In the laboratory, Ta (bcc, Im-3m, 2 atoms per cell) shows a cell volume V of 36.1 Å³. In the laboratory, Sc(Al2Fe)4 (I4/mmm, 26 atoms per cell, 8 K) shows a cell volume V of 372.4 Å³. According to lab measurements, Li2BNH6 (rhombohedral, hexagonal axes, R-3, hexagonal axes, Z = 18, 298 K) has a cell volume V of 1679 Å³. According to lab measurements, KMnH4Cl3O2 (P-1, 22 atoms per cell, diffraction) has a cell volume V of 354 Å³. According to lab measurements, MnCe3GaS7 (P63, Z = 2) has a cell volume V of 536.2 Å³. In the laboratory, Te (P3121, 3 atoms per cell, diffraction) shows a cell volume V of 102 Å³. According to lab measurements, ZnTe (zincblende, F-43m, 8 atoms per cell, 298 K) has a cell volume V of 227.4 Å³. According to lab measurements, CaSi2 (α-ThSi2 type, I41/amd, Z = 4) has a cell volume V of 248.2 Å³. In the laboratory, GaSeBr7 (Pc, 18 atoms per cell, 208 K, diffraction) shows a cell volume V of 606.5 Å³. In the laboratory, Sc3CoC4 (Immm, 16 atoms per cell, X-ray diffraction at room temperature) shows a cell volume V of 177.7 Å³. According to lab measurements, Cs2PoCl6 (face-centered cubic, Fm-3m, Z = 4) has a cell volume V of 1188 Å³. According to lab measurements, BaRuO3 (R-3m, hexagonal axes, 45 atoms per cell, single crystal, 90 K, single-crystal X-ray diffraction) has a cell volume V of 615.4 Å³. According to lab measurements, ZnH10C6S2N4O8 (P-1, Z = 1, 298 K, diffraction) has a cell volume V of 312.1 Å³. According to lab measurements, Si3MoPt2 (Pmc21, 12 atoms per cell, 293 K, diffraction) has a cell volume V of 174.8 Å³. In the laboratory, SnSe2 (P-3m1, Z = 1, powder X-ray diffraction) shows a cell volume V of 76.97 Å³. According to lab measurements, Na14Al4O13 (P21/c, 62 atoms per cell, diffraction) has a cell volume V of 837.4 Å³. In the laboratory, Fe2P2H4O9 (P21/c, 68 atoms per cell, 297 K, diffraction) shows a cell volume V of 670 Å³. According to lab measurements, CsZnPO4 (Pna21, 28 atoms per cell, diffraction) has a cell volume V of 471.3 Å³. According to lab measurements, MnTl2GeTe4 (I-42m, Z = 2) has a cell volume V of 491.2 Å³. According to lab measurements, Tm3InN (Pm-3m, Z = 1, diffraction) has a cell volume V of 104.4 Å³. According to lab measurements, C9H9BrNO (P-1, 42 atoms per cell, 296 K, diffraction) has a cell volume V of 449.2 Å³. In the laboratory, AlFeF5 (Immm, Z = 2, diffraction) shows a cell volume V of 163.9 Å³. In the laboratory, Nb (bcc, Im-3m, 2 atoms per cell) shows a cell volume V of 36.13 Å³. According to lab measurements, AlAs (F-43m, 8 atoms per cell) has a cell volume V of 180.4 Å³.